- tetragonal SrFI in P4/nmm: PET-OMAD-S (machine-learned potential) lowest Γ-point phonon frequency excluding acoustic modes (imaginary reported as negative) 54.53 1/cm
- monoclinic Tl2Sn2S3 in C2/c: r2SCAN mass density 6.14 g/cm3, decomposition energy (negative if stable) -14 meV atom⁻¹, cohesive energy (E_coh) 3.27 eV/atom [experiment: Tl2Sn2S3 (monoclinic): density = 6.54 g/cm³]
- monoclinic Li2AgBiI6 in C2: r²SCAN+rVV10 formation energy -0.8 eV/atom
- rhombohedral Li2CaGe2 in R-3m: PBEsol Allen–Dynes logarithmic average frequency 15.8 meV, λ × mean-squared phonon energy 115 meV²
- tetragonal Rb2K2PtH4 in I4/mmm: r²SCAN+rVV10 volume per atom 23 Å3/atom
- rhombohedral Ti5CuAlC3 in R3m: r2SCAN mass density 4.76 g/cm3, decomposition energy (negative if stable) 75 meV atom⁻¹, cohesive energy (E_coh) 6.09 eV/atom, total density of states (TDOS) at E_F 0.47 per eV per atom
- cubic cuprous oxide in Pn-3m, -1% biaxial strain in the (001) plane: PBEsol lowest Γ-point phonon frequency excluding acoustic modes (imaginary reported as negative) 64.58 1/cm
- mixed-valence perovskite CsAuI3: r²SCAN+rVV10 shear modulus 7 GPa, E-modulus 19 GPa
- CuRhNb2O8 in Imm2: r²SCAN+rVV10 formation energy -2.0 eV/atom
- NiAs-type magnesium selenide: HSE06@PBE calculated energy gap 3.4 eV [experiment: MgSe (zinc blende, F-43m): band gap = 4.05 eV (300 K)]
- KCuH2 in I4/mcm: r²SCAN+rVV10 calculated smallest valence-to-conduction band separation at the same k-point 1.60 eV
- rhombohedral yttrium amide in R3c: r²SCAN+D3 net magnetization 0.0 Bohr magnetons per atom
- HfZr2TiN4 in Pmm2, neutral Zr vacancy (site 2 of 2), 32-atom cell, from the pure elements: r2SCAN defect formation enthalpy ΔH_f 2.9 eV
- Rh in Fm-3m: SCAN volume per atom 14 Å3/atom [experiment: volume = 13.75 Å³/atom (diffraction)]
- monoclinic Be4IBrF6 in Cm: PBE, with polar phonons by Feynman's polaron electron large-polaron effective mass 0.743 mₑ
- LaSiPS2 in Cc: r2SCAN net magnetization 0.0 Bohr magnetons per atom
- orthorhombic BaSrHf2Te6 in Pmn2_1: r²SCAN+rVV10 volume per atom 32 Å3/atom
- trigonal molybdenum phosphide in P3m1, point defect V_Mo⁰, 36-atom cell, P-rich: PBE (remark: doubtful) defect formation enthalpy ΔH_f 0.8 eV
- chalcopyrite cadmium silicon arsenide: the RPA on the volume (on PBEsol's orbitals) V_RPA 24.04 Å3/atom
- monoclinic HfS2I2 in C2/m: r²SCAN+rVV10 formation energy -1.0 eV/atom
- Pb2HfO4 in C2/c: PBE mass density 7.70 g/cm3, decomposition energy (negative if stable) 37 meV atom⁻¹, cohesive energy (E_coh) 5.61 eV/atom
- MgSnSb2Br4 in P3m1: a calculation of effective masses (r²SCAN on HSE06+D3's structure, without spin-orbit coupling) average effective mass of holes 0.45 mₑ, electron density-of-states effective mass 2.74 mₑ, m*_e along the lightest axis 0.53 mₑ, maximum directional electron effective mass 2.41 mₑ, interband spacing to the next-higher band at the electron band edge 0.78 eV, DOS effective mass m_d* for holes 1.24 mₑ
- orthorhombic K2Ni(O2)2 in Immm: r²SCAN+U mass density 2.62 g/cm3, decomposition energy (negative if stable) 245 meV atom⁻¹
- trigonal Na20Sr6P3 in P-3: PBEsol calculated energy gap 0.0 eV